Computed values

Calculations on LuGaF6 (space group P42/mcm) with DFT (r2SCAN) (remark: without LO-TO splitting) yield a highest optical phonon frequency at Γ of 620 cm^-1. Calculations on TiTaO4 (space group R-3m) with CHGNet 0.3.0 (machine-learned potential) (remark: without LO-TO splitting) yield a highest optical phonon frequency at Γ of 568 cm^-1. With DFT-PBEsol, we obtain for AgZnN (space group F-43m) (remark: without LO-TO splitting) a highest optical phonon frequency at Γ of 141 cm^-1. Calculations on delta-titanium nitride with DFT-PBEsol (remark: without LO-TO splitting) yield a highest optical phonon frequency at Γ of 534 cm^-1. With DFT (r2SCAN), we obtain for Sr3O2(O2) (space group Cm) (remark: without LO-TO splitting) a highest optical phonon frequency at Γ of 981 cm^-1. With DFT-PBEsol, we obtain for perovskite potassium magnesium fluoride (remark: without LO-TO splitting) a highest optical phonon frequency at Γ of 471 cm^-1. In experiments on KMgF3 (Pm-3m), the highest zone-centre phonon is 456.7 cm⁻¹ (single crystal, infrared reflectivity at room temperature). With DFT-PBEsol, we obtain for rock-salt NaCl (space group Fm-3m) (remark: without LO-TO splitting) a highest optical phonon frequency at Γ of 167 cm^-1. When NaCl (Fm-3m) is measured, the highest zone-centre phonon is 164 cm⁻¹ (film, far-infrared transmission). With PET-OMAD-S (machine-learned potential), we obtain for VTa3N4 (space group P-6m2) (remark: without LO-TO splitting) a highest optical phonon frequency at Γ of 621 cm^-1. Calculations on layered α-lithium aluminate (under 3 GPa) with DFT-PBEsol (remark: without LO-TO splitting) yield a highest optical phonon frequency at Γ of 724 cm^-1. Calculations on RuAsP (space group Pmn21) with r2SCAN+rVV10 (remark: without LO-TO splitting) yield a highest optical phonon frequency at Γ of 454 cm^-1. Calculations on AgAuSn2 (space group P-3m1) with DFT-PBEsol (remark: without LO-TO splitting) yield a highest optical phonon frequency at Γ of 175 cm^-1. Calculations on Hf2AlNbN4 (space group I-4m2) with DFT-PBEsol (remark: without LO-TO splitting) yield a highest optical phonon frequency at Γ of 658 cm^-1. Calculations on copper dialuminide (space group Cmcm) with DFT-PBEsol (remark: without LO-TO splitting) yield a highest optical phonon frequency at Γ of 350 cm^-1. Calculations on Rb3NbTe4 (space group Pnma) with r2SCAN+rVV10 (remark: without LO-TO splitting) yield a highest optical phonon frequency at Γ of 273 cm^-1. With DFT-PBEsol, we obtain for TiNbCo6 (space group P-6m2) (remark: without LO-TO splitting) a highest optical phonon frequency at Γ of 308 cm^-1. With r2SCAN+rVV10, we obtain for thallium(III) iodate (space group R-3) (remark: without LO-TO splitting) a highest optical phonon frequency at Γ of 805 cm^-1. Calculations on Cs2HfP2 (space group Ibam) with r2SCAN+rVV10 (remark: without LO-TO splitting) yield a highest optical phonon frequency at Γ of 350 cm^-1. Calculations on zincite (zinc oxide) (under 5 GPa) with DFT-PBEsol (remark: without LO-TO splitting) yield a highest optical phonon frequency at Γ of 556 cm^-1. As measured, ZnO (P63mc) at ambient pressure has a highest zone-centre phonon of 551.7 cm⁻¹ (single crystal, 10 K, inelastic neutron scattering). With DFT (LDA), we obtain for Ti2RuAl (space group P4/mmm) (remark: without LO-TO splitting) a highest optical phonon frequency at Γ of 323 cm^-1. Calculations on α′-Ag3In (space group Pm-3m) (biaxially strained by -0.5% in the (001) plane) with DFT (r2SCAN) (remark: without LO-TO splitting) yield a highest optical phonon frequency at Γ of 147 cm^-1. With DFT-PBEsol, we obtain for VNbC (space group I-4m2) (remark: without LO-TO splitting) a highest optical phonon frequency at Γ of 778 cm^-1. Calculations on α-alane (aluminum hydride) (under 1.5 GPa) with DFT (LDA) (remark: without LO-TO splitting) yield a highest optical phonon frequency at Γ of 1955 cm^-1. With DFT-PBEsol, we obtain for cubic cadmium selenide (space group F-43m) (remark: without LO-TO splitting) a highest optical phonon frequency at Γ of 167 cm^-1. As measured, CdSe (F-43m) has a zone-centre TO phonon of 169 cm⁻¹ (zincblende, 300 K). With DFT-PBEsol, we obtain for ruthenium diselenide (space group Pnnm) (remark: without LO-TO splitting) a highest optical phonon frequency at Γ of 289 cm^-1.